{"compound": "Pd₃S₄Cl₂", "space_group": "P-1", "method": "DFT-HSE06", "calculated smallest direct band-gap energy E_g,dir [eV]": 1.58}
{"compound": "NaMnSbO₄", "space_group": "P4/nmm", "method": "r2SCAN+U", "largest atom-resolved magnetic moment [μB]": 4.14, "saturation magnetic polarisation J_s [T]": 0.00, "FM stabilisation energy against the most favourable competing order [meV per magnetic atom]": -101}
{"compound": "NaInS2", "space_group": "R-3m", "method": "r2SCAN, Reuss's bound at 300 K", "r2SCAN-calculated K_Reuss at 300 K [GPa]": 48}
{"compound": "antifluorite dirubidium selenide", "space_group": "Fm-3m", "method": "DFT-PBEsol", "volume per atom [A^3/atom]": 41.8, "lab value": "volume = 42.97 Å³/atom (diffraction)"}
{"compound": "RbLuOS", "space_group": "R3m", "system": "neutral interstitial rubidium, relative to the pure elements, supercell of 28 atoms", "method": "DFT-PBEsol", "remark": "doubtful: it includes the strain energy of another functional's geometry", "formation enthalpy [eV]": 3.85}
{"compound": "InGa₃O₆", "space_group": "Cm", "method": "DFT-PBEsol", "Voigt–Reuss–Hill shear modulus [GPa]": 51.69, "polycrystalline Young's modulus (Hill) [GPa]": 125.9, "Poisson's ratio ν_H in the Hill approximation": 0.218, "aggregate compressional wave velocity V_P [km/s]": 4.889, "transverse sound velocity v_t of the polycrystalline aggregate [km/s]": 2.937}
{"compound": "Bi₂HgTe₄", "space_group": "R-3m", "method": "HSE06 with spin-orbit coupling", "bandgap calculated using HSE06 with SOC [eV]": 0.06, "signed inversion gap at the HSE06 level (positive if normal, negative if inverted) [eV]": -0.13, "topological energy gap from the HSE06 hybrid functional [eV]": 0.00}
{"compound": "NaYCu₂O₄", "space_group": "Cmmm", "method": "r2SCAN+rVV10", "formation enthalpy [eV atom⁻¹]": -1.93}